| Compound | Symmetry | System | Method | Result | experiment |
|---|---|---|---|---|---|
| Nb2Cu3Zn | P6_3/mmc | - | r2SCAN | colour CIELAB (L*) 83; colour CIELAB (a*) -2; colour CIELAB (b*) 6; colour CIELAB (C*) 6 | - |
| scheelite-type barium molybdate | I4_1/a | +3% biaxial strain parallel to (001) | LDA | theoretical band gap 4.04 eV | BaMoO4 (I41/a): optical gap = 4.43 eV (at an unstated temperature, by optical absorption, on a single crystal) |